DFT results

Formula & Space group & Theory & Incompressibility [GPa] & measured \\
\hline
EuNiGe$_3$ & I4mm, no. 107 & r2SCAN meta-GGA & 90 & bulk modulus = 79 GPa (high-pressure XRD) \\
Sr3P2 & P-3m1 & r²SCAN+rVV10 & 36 & - \\
Li$_5$NbO$_5$ & C2/m, no. 12 & r2SCAN meta-GGA & 108 & - \\
calcium pentafluoroaluminate & P2$_1$/c, no. 14 & r2SCAN meta-GGA & 69 & - \\
Y$_3$PTe$_2$ & P-3m1, no. 164 & MACE-MPA-0 (machine-learned potential) & 67 & - \\
WO3 & Cmcm & r2SCAN meta-GGA & 158 & WO3 (P21/c): bulk modulus = 27 GPa \\
Mg$_2$RhPt & P4/mmm, no. 123 & r2SCAN meta-GGA & 132 & - \\
ZrNb$_2$C$_3$ & Immm, no. 71 & r2SCAN meta-GGA & 284 & - \\
CuBe2P2N5 & C2 & r2SCAN meta-GGA & 216 & - \\
MgAg$_4$Au & C2/m, no. 12 & r2SCAN meta-GGA & 101 & - \\
Th$_3$Al$_2$ & P4/mbm, no. 127 & r2SCAN meta-GGA & 66 & - \\
Sr$_2$PdGa$_3$ & P-6m2, no. 187 & r2SCAN meta-GGA & 51 & - \\
Pd$_4$NiAgSn$_2$ & Pmmm, no. 47 & SevenNet-0 (machine-learned potential) & 136 & - \\
AgMnSnS4 & Imma & r2SCAN meta-GGA & 70 & - \\
Ca2NiPd3 & R-3m & r2SCAN meta-GGA & 103 & - \\
A15 Mo$_3$Os & Pm-3n, no. 223 & r2SCAN meta-GGA & 306 & - \\
Ti$_3$ZnO & Pm-3m, no. 221 & r2SCAN meta-GGA & 151 & - \\
AgCuHgZnBr$_6$ & C2, no. 5 & r²SCAN+rVV10 & 19 & - \\
Ti$_2$VAlC & P4/mmm, no. 123 & r2SCAN meta-GGA & 165 & - \\
Hg2Ru2O7 & Fd-3m & r2SCAN meta-GGA & 182 & - \\
BaSi6 & Cmcm & r2SCAN meta-GGA & 79 & - \\
Sr$_2$ScSbO$_6$ & C2/m, no. 12 & PBE0-1/3 & 166 & - \\
Ca$_3$TaN$_3$ & Cmcm, no. 63 & PET-OMat-S (machine-learned potential) & 81 & - \\
ScSbO$_4$ & Cmmm, no. 65 & r2SCAN meta-GGA & 193 & - \\
C15 CaPt$_2$ & - & r2SCAN meta-GGA & 148 & - \\
SrMg$_4$ & I4/m, no. 87 & SevenNet-l3i5 (machine-learned potential) & 25 & - \\
Sc5C & R-3m & r2SCAN meta-GGA & 68 & - \\
weberite-type Y$_3$TaO$_7$ & C222$_1$, no. 20 & r2SCAN meta-GGA & 148 & - \\
MgNiGa$_6$ & R-3m, no. 166 & r2SCAN meta-GGA & 68 & - \\
Sc$_3$ZnO & Pm-3m, no. 221 & r2SCAN meta-GGA & 109 & - \\
Ni$_5$SiSe$_2$ & I4/mmm, no. 139 & r²SCAN+rVV10 & 64 & - \\
Nb$_4$Pt & Fmmm, no. 69 & PET-OMAD-S (machine-learned potential) & 176 & - \\